Formula & Space group & System & Method & Remark & Result & measured \\
\hline
MgGa2 & P63/mmc & - & r²SCAN & has imaginary modes & largest imaginary phonon frequency -21 cm-1; maximum phonon frequency 244 cm-1 & - \\
monoclinic Pt$_3$Si(10$\bar{1}$)/monoclinic Gd$_3$BiO$_3$(100) stack & - & - & r2SCAN+rVV10 & this method failed a lab check: work of separation & work of separation per unit area 1.92 J/m² & - \\
CCdN$_2$ & R$\bar{3}$m & (0001) plane strained biaxially by -1% & r²SCAN & - & lattice parameter a 3.512 Å; lattice parameter c 14.63 Å; density 4.857 g/cm³; average nearest-neighbor distance ⟨d$_{NN}$⟩ 1.511 Å; smallest first-neighbour distance of nitrogen 1.227 Å; first-shell N bond distance (max.) 1.227 Å & unstrained CCdN2 (R-3m): a = 3.532, c = 14.555 Å (diffraction) \\
Co$_4$FeNi$_8$ & C2/m & - & r²SCAN & - & magnetization M 1.21 μ_B/atom & - \\
In$_3$LaSe$_6$Y$_2$ & C2/m & C2/m ordered phase, 56% dissimilar pairs & HSE06 & - & E$_{rel}$ (reference: C2/m ordering, 67% unlike pairs) -0.874 meV/atom & - \\
orthorhombic platinum digermanide (010)/cubic nickel oxide (100) stack & - & - & r2SCAN+rVV10 & this method failed a lab check: work of separation & work of separation per unit area 1.37 J/m² & - \\
N$_4$NiTh$_4$(111) & P4/nmm & treated as non-magnetic & r²SCAN & - & specific surface energy 1.27 J/m² & - \\
O$_9$P$_2$Ti$_2$ & P$\bar{1}$ & vanadium-on-titanium substitution, Wyckoff 2i, x = 0.14, y = 0.38, z = 0.31, growth conditions giving the defect its lowest formation energy & r2SCAN with HSE06 band edges & - & energy of formation for net charge +1 with the electron chemical potential at the VBM -2.60 eV; energy of formation for net charge -1 with the electron chemical potential at the VBM 3.92 eV & - \\
IrPt$_3$Si$_4$Sr$_2$ & P$\bar{4}$m2 & - & r²SCAN & - & interband contribution to ε$_2$ at 0.5 eV 41; interband contribution to ε$_2$ at 0.75 eV 54; interband contribution to ε$_2$ at 1 eV 35; interband contribution to ε$_2$ at 1.25 eV 36; interband contribution to ε$_2$ at 1.5 eV 25; interband contribution to ε$_2$ at 2 eV 15 & - \\
Au$_2$Ga$_2$La & I4/mmm & - & r²SCAN & - & wavelength at the reflectance minimum 410 nm; reflectance R(λ$_{dip}$) 33 % & - \\
Co$_3$Hf$_2$Ir & R$\bar{3}$m & - & r²SCAN & - & Hf quadrupolar asymmetry parameter η$_Q$ 0.00; main component V$_{zz}$ of the EFG tensor at Co 4.85 ×10²¹ V/m²; Co quadrupolar asymmetry parameter η$_Q$ 0.54 & - \\
C$_{10}$H$_6$Cl$_2$N$_2$O$_2$ & P2$_1$/c & - & r2SCAN+rVV10 & - & formation enthalpy -0.17 eV atom⁻¹ & - \\
CsKO$_7$U$_2$ & P4/mmm & - & r2SCAN shifted to the HSE06 gap with spin–orbit coupling & - & direct absorption edge (α = 1 μm⁻¹) 3.63 eV; calculated absorption threshold measured from the band-gap energy 0.70 eV; direct absorption edge (α = 10 μm⁻¹) 4.15 eV; α$_{direct}$ at λ = 589 nm 0.00 per μm; photovoltaic efficiency limit of a 0.5 μm film from direct optical transitions 0.9 % & - \\
SnTe & P6$_3$/mmc & - & r2SCAN+rVV10 & - & shear modulus of elasticity 21.8 GPa; elastic modulus 56.0 GPa; Poisson's ratio σ 0.28; density 6.35 g/cm³; bulk modulus of elasticity 40.8 GPa; elastic anisotropy (universal index) 1.4 & SnTe (Fm-3m): shear modulus = 20.8 GPa (isotropic average of measured elastic constants), Young's modulus = 51.2 GPa (ultrasonic pulse echo), Poisson's ratio = 0.267 (isotropic average of measured elastic constants); SnTe (NaCl type, Fm-3m): bulk modulus = 42 GPa (mean cation polyhedral modulus, equals crystal's by symmetry); SnTe (rock salt, Fm-3m): density = 6.44 g/cm³ (300 K) \\
CNi$_4$Sr & P6/mmm & - & r²SCAN & - & 4d-projected local density of states at the Fermi level per eV per strontium atom 0.12; 3d-projected local density of states at the Fermi level per eV per nickel atom 0.68; 2p-projected local density of states at the Fermi level per eV per carbon atom 0.31 & - \\
BrCl$_2$La & P2$_1$/m & - & r2SCAN+rVV10 shifted to the HSE06 gap & - & n(0) 1.93; electronic contribution to the dielectric constant 3.74; n(589 nm) 1.97; long-wavelength Δn 0.052; birefringence (λ = 589 nm) 0.057; Abbe number 33 & - \\
cubic cadmium telluride (110)/monoclinic neodymium phosphate (001) stack & - & - & r2SCAN+rVV10 & - & work of separation per unit area 0.55 J/m²; shortest film–substrate distance 2.35 Å; interface dipole Δ 0.18 eV & - \\
AuPb2 on AlGaSb2(001) & - & - & r2SCAN with HSE06 band edges & this method failed its lab check & n-type SBH 0.62 eV; p-type SBH 0.22 eV & - \\
IrNiO$_4$ & Cmmm & - & r2SCAN+U, with independent particles & - & k (film, λ = 248 nm) 0.81; film n at 248 nm 1.91 & - \\
Cd3HgS4 & R3m & - & PET-OMAD-S (machine-learned potential) & - & cell volume per atom 24.9 Å³ per atom & - \\
BFeV(0001) & P$\bar{6}$2m & outermost layer Fe$_3$B$_2$, subsurface V$_3$B and, on the other side, outermost layer V$_3$B, subsurface Fe$_3$B$_2$ & r²SCAN & - & γ$_{avg}$ 3.42 J/m²; directionally averaged mean tensile surface stress f 1.7 N/m & - \\
KS$_2$Ti(11$\bar{2}$0) & R3m & 7.1 Å slab & HSE06 & doubtful: it includes the strain energy of another functional's geometry & specific surface energy 0.11 J/m² & - \\
CdCr$_2$O$_6$Sn & R3 & - & HSE06 & - & magnitude of the largest Cr magnetic moment within atomic spheres 2.48 μB & - \\
alpha-quartz O$_2$Si & - & As$_{\mathrm{Si}}$-Zr$_{\mathrm{Si}}$ pair & HSE06 & - & metastable transition level ε(+/0) measured from the VBM 4.34 eV; metastable transition level ε(+/0) measured down from the CBM 3.45 eV & - \\